Simulation summary

Q: What does DFT (PBEsol) give for NbIn2 [P4/mmm]?
A: The frequency of the lowest Γ-point optical mode (negative values denote imaginary frequencies) is 65.97 cm^-1, the ab-plane electron-phonon resistivity at 300 K is 14.17 micro-ohm cm, the c-axis electron-phonon resistivity at 300 K is 67.23 micro-ohm cm, the electron-phonon coupling parameter is 0.288 and the conduction-electron mean free path at 300 K is 9.687 nm.

Q: What does r2SCAN meta-GGA give for Ti$_2$NiPdCu$_2$In$_2$ [P$\bar{4}$m2, #115]?
A: The avg. Bader vol. (Ti) is 10.7 Å^3, the avg. Bader vol. (Ni) is 15.7 Å^3, the avg. Bader vol. (Pd) is 19.6 Å^3, the avg. Bader vol. (Cu) is 14.6 Å^3 and the avg. Bader vol. (In) is 17.2 Å^3.

Q: What does r2SCAN meta-GGA give for Ca$_2$Ga$_2$Si [C2/m, #12]?
A: The average Bader charge of Ca is 1.36 e, the average Bader charge of Ga is -0.84 e and the average Bader charge of Si is -1.05 e.

Task: estimate the HSE06 hybrid DFT result for Ba3V2O8 [R-3m].
Answer: theoretical E$_g$^dir 5.57 eV
When Ba3V2O8 (R-3m) is measured, the band gap is 3.8 eV (powder, diffuse reflectance).

Task: estimate the r2SCAN meta-GGA result for KSmHP$_3$O$_{10}$ [P$\bar{1}$, #2] (remark: 4f levels left out).
Answer: energy above the ground-state hull 0.0 meV per atom and ρ$_{calc}$ 3.48 g/cm³

Task: estimate the r2SCAN meta-GGA result for Sc5Pd9Si7 [P-6].
Answer: reflectivity at 450 nm 46 %, reflectivity at 550 nm 52 %, reflectivity at 633 nm 55 % and reflectivity at 650 nm 55 %

Task: estimate the r2SCAN meta-GGA result for Sr$_2$Pt(OH)$_8$ [P2$_1$/c, #14].
Answer: hole effective mass along [100] 4.0 m_e and b-axis hole mass m$_h$,b 37 m_e

Task: estimate the DFT (PBEsol) result for NiPt$_5$Cu$_4$Ga$_2$ [C2/m, #12] (under 8 GPa pressure).
Answer: density of electronic states g(E) within roughly 0.4 eV on either side of the Fermi level 0.429 states/eV per atom

Q: What does r2SCAN meta-GGA give for Rh$_4$PdPt$_5$ [P4/mmm, #123]?
A: The shear modulus G is 104 GPa, the Young's modulus E is 274 GPa, the lateral contraction ratio ν is 0.31, the ρ$_{calc}$ is 16.9 g/cm³, the bulk modulus −V(∂P/∂V) is 244 GPa and the A$_U$ is 0.29.

Task: estimate the r2SCAN meta-GGA result for Ta$_2$VPd$_9$ [P4/mmm, #123].
Answer: electronic density of states at the Fermi level N(E$_F$) 0.22 per eV per atom

Q: What does r2SCAN + spin-orbit coupling give for positive charge carriers (holes) in LaScMoO$_6$ [P312, #149]?
A: The S (600 K, doping 1e+18 cm⁻³) is 788 uV/K, the S (600 K, doping 1e+19 cm⁻³) is 590 uV/K, the S (600 K, doping 1e+20 cm⁻³) is 392 uV/K and the S (600 K, doping 1e+21 cm⁻³) is 198 uV/K.

Q: What does PET-MAD-S 1.6+D3(BJ) (machine-learned potential) give for SnS2 [R-3m]?
A: The mean atomic volume is 22.9 Å³/atom.

Q: What does DD-RSH-CAM give for CdZn$_3$Te$_4$ [I$\bar{4}$2m, #121]?
A: The theoretical band gap is 2.24 eV.

Task: estimate the r2SCAN meta-GGA result for LuYO$_3$ [C2, #5].
Answer: shear modulus G 70.2 GPa, Young's modulus E 183 GPa, lateral contraction ratio ν 0.30, ρ$_{calc}$ 7.19 g/cm³, bulk modulus −V(∂P/∂V) 156 GPa and A$_U$ 0.10

Task: estimate the r2SCAN+rVV10 result for P63mc InN(0001)B on Fd-3m ZnAl2S4(111), fit 2.
Answer: ideal work of separation 2.17 J/m2, shortest film–substrate distance 1.96 angstrom and interface dipole barrier -0.345 eV

Task: estimate the r2SCAN meta-GGA result for YPdIn$_5$ [P4/mmm, #123].
Answer: bulk modulus K 71 GPa

Task: estimate the r2SCAN+SOC result for the (110) face of Pt$_4$Sn [I4/m, #87] (d$_{slab}$ = 8.9 Å).
Answer: vacuum work function 4.92 eV

Q: What does r2SCAN meta-GGA give for NbV5Ru4 [P4/mmm]?
A: The magnetization M is 0.00 μB/atom.

Q: What does r2SCAN meta-GGA give for Ti3TaIn2 [P-3m1]?
A: The nearest-neighbour bond length d(Ti–In) is 2.79 angstrom and the nearest-neighbour bond length d(Ti–Ta) is 2.88 angstrom.

Q: What does HSE06 hybrid DFT give for CsCuSe$_2$ [Pmmm, #47]?
A: The theoretical band gap is 0.00 eV.

Q: What does r2SCAN with hybrid band edges give for amorphous Hf0.7Sn0.3O2 on 4H-SiC (remark: a learned potential made the glass)?
A: The valence band lineup (4H-SiC measured from Hf$_{0.7}$Sn$_{0.3}$O$_2$) is 1.957 eV.

Q: What does r2SCAN+rVV10 give for Cs4KMg3Br12 [Im-3m]?
A: The nearest-neighbour bond length d(Mg–Br) is 2.51 angstrom, the nearest-neighbour bond length d(K–Br) is 2.99 angstrom and the nearest-neighbour bond length d(Cs–Br) is 3.89 angstrom.

Task: estimate the r2SCAN meta-GGA result for Sc$_2$ZrO$_5$ [Pnma, #62] (remark: without LO-TO splitting).
Answer: highest-frequency Γ mode without LO–TO splitting 718 cm^-1

Q: What does r2SCAN+rVV10 give for Mg2BiI [I-42d]?
A: The ρ$_{calc}$ is 4.34 g/cm³, the formation energy with respect to competing phases is 156 meV per atom and the cohesive energy (E$_{coh}$) is 2.40 eV atom⁻¹.